Ge1 Si3 Ti2 (Pmmn)
functional: r2SCAN meta-GGA
orbital-resolved DOS at EF for Ti 3d (eV⁻¹ per Ti atom): 0.48
orbital-resolved DOS at EF for Ge 4s (eV⁻¹ per Ge atom): 0.003
orbital-resolved DOS at EF for Ge 4p (eV⁻¹ per Ge atom): 0.055
orbital-resolved DOS at EF for Si 3p (eV⁻¹ per Si atom): 0.064

Ca2 Ge3 Pt1 (P6/mmm)
functional: PBEsol+SOC
temperature coefficient of resistivity at 300 K: 0.35 % per K
specific electrical resistance at 77 K: 8.7 μΩ-cm
8 nm wire resistivity at 300 K along the best of three axes: 50 μΩ-cm
current-weighted electron mean free path at 300 K: 8.8 nm
Drude lifetime τD at T = 300 K: 12 fs
carrier thermal conductivity at 300 K according to the Wiedemann–Franz law: 16 W m⁻¹ K⁻¹

AuPb2 on 3C-SiC(001)
functional: r2SCAN meta-GGA
specific interfacial energy: 1.39 J m-2

Al1 Ba2 O1 Sr1 (P4/mmm)
functional: HSE06 hybrid DFT
theoretical energy gap: 0.00 eV

Mg3 Te4 Zn1 (P-43m), tellurium interstitial (Te_i)
functional: r²SCAN+rVV10 with HSE06 band edges
(+2/+1) defect level above the top of the valence band: 0.06 eV
(+2/+1) defect level below the bottom of the conduction band: 2.77 eV
(+1/0) defect level above the top of the valence band: 0.37 eV
(+1/0) defect level below the bottom of the conduction band: 2.46 eV
(0/-2) defect level above the top of the valence band: 2.20 eV
(0/-2) defect level below the bottom of the conduction band: 0.62 eV

LaInGe2 (P42mc)
functional: r2SCAN meta-GGA
atomic volume: 24.5 Å³/atom

Ca2Ge7O16 (P-4b2)
functional: r2SCAN meta-GGA
electron DOS mass mde: 0.39 m0
CB effective density of states at 300 K: 6e+18 per cm³
ΔE to next CB: 1.33 eV
hole eff. mass: 9.9 m0
DOS effective mass m*_DOS (holes): 12 m0
valence band effective density of states Nv at 300 K: 1e+21 per cm³

La0.1Y0.9NbO4 (C2/c), random alloy
functional: HSE06 hybrid DFT
band gap from the valence band maximum to the conduction band edge near k = (0.11, 0.01, 0.38): 5.26 eV
band gap from the valence band maximum to the conduction band edge near k = (0.01, 0, 0.31): 5.35 eV
band gap from the valence band maximum to the conduction band edge near k = (0.8, 0, −0.34): 5.50 eV
band gap from the valence band maximum to the conduction band edge near k = (0.24, 1, −0.33): 5.64 eV

Mo1 Ru1 (P-6m2)
functional: r2SCAN meta-GGA
lowest optical-branch frequency at the BZ center (negative for an imaginary mode): 131.8 cm^-1
ab-plane electron-phonon resistivity at 300 K: 17.07 μΩ-cm
e-ph resistivity at 300 K (I ∥ c): 19.62 μΩ-cm
electron-phonon mass enhancement parameter λ: 0.804
electron mean free path at 300 K: 4.034 nm

paramontroseite VO2, -0.8% (010) biaxial strain
functional: r2SCAN meta-GGA
atomic volume: 10.4 Å³/atom
observed: unstrained VO2 (Pnma): volume = 11.21 Å³/atom (diffraction)

B4 W1 (P6_3/mmc), gap: HSE06, wavelength: 193, period: 100, width: 30, height: 250
functional: r²SCAN, with independent particles
193 nm refractive index (RI) of the film: 2.72
193 nm k value of the film: 1.70

zinc-blende CdS, interstitial tantalum (Ta_i)
functional: DD-RSH-CAM
remark: further charges may be stable
(+5/+4) defect level above the top of the valence band: 0.71 eV
(+5/+4) defect level below the bottom of the conduction band: 1.97 eV
(+4/+3) defect level above the top of the valence band: 1.27 eV
(+4/+3) defect level below the bottom of the conduction band: 1.41 eV
(+3/+2) defect level above the top of the valence band: 1.97 eV
(+3/+2) defect level below the bottom of the conduction band: 0.71 eV